Formula, Space group, System, Theory, Remark, Highest optical phonon frequency at Γ [1/cm], experiment
Ca4SbCl5, Immm, -, BLYP, without LO-TO splitting, 232, -
MgMnGe2O6, C2/c, -, r²SCAN+U, without LO-TO splitting, 837, -
Ba4ZnCd, Cmmm, -, rev-vdW-DF2, without LO-TO splitting, 93, -
PtCuPO2, Cmc21, -, MACE-MPA-0 (machine-learned potential), without LO-TO splitting, 794, -
glaserite-type Rb3NaRu2O8, -, -, DFT-r2SCAN, without LO-TO splitting, 865, -
In2CrF6, P-1, -, r²SCAN+U, without LO-TO splitting, 521, -
AgInGa2, Pmm2, -, DFT-PBEsol, without LO-TO splitting, 147, -
Al3GaS4Se2, Cm, on the lattice of Al3InS4Se2, DFT-r2SCAN, without LO-TO splitting, 481, -
Na2LiGaI4, I4/mmm, -, HISS+SOC, without LO-TO splitting, 205, -
NbW, Fd-3m, -, PET-OMAD-S (machine-learned potential), without LO-TO splitting, 241, -
CuInAl3GaO8, R3m, -1% biaxial strain in the (0001) plane, DFT-HSE06, without LO-TO splitting, 799, -
GaAl4N5, R3m, -, DFT-PBEsol, without LO-TO splitting, 838, -
Bi2MgZrO6, R3, -, DFT-r2SCAN, without LO-TO splitting, 685, -
Zr4Si2CN, P-3m1, -, DFT-r2SCAN, without LO-TO splitting, 554, -
Al2HfN2, R-3m, -, BEEF-vdW, without LO-TO splitting, 489, -
Pt4Fe4Ga, I4/mmm, -, DFT-PBEsol, without LO-TO splitting, 245, -
BaSrVS4, P2_1/m, -, r²SCAN+U+rVV10, without LO-TO splitting, 482, -
Ba3MnTi2O8, P-3m1, -, r²SCAN+U, has imaginary modes; without LO-TO splitting, 806, -
CaTiSb2, R3m, -, DFT-r2SCAN, without LO-TO splitting, 230, -
LaSn2, P-3m1, on the lattice of SrSn2, DFT-r2SCAN, without LO-TO splitting, 112, -
GaVO3, Cmcm, -, r²SCAN+U, without LO-TO splitting, 745, -
Hf3Ti2In, Cmmm, at 3 GPa, DFT-HSE06, without LO-TO splitting, 260, -
2H-WSe2, -, -, r²SCAN0, without LO-TO splitting, 325, highest zone-centre phonon = 310 cm⁻¹ (resonant Raman scattering)
SrAl2Ge2O8, P-3, -, DFT-r2SCAN, without LO-TO splitting, 1080, -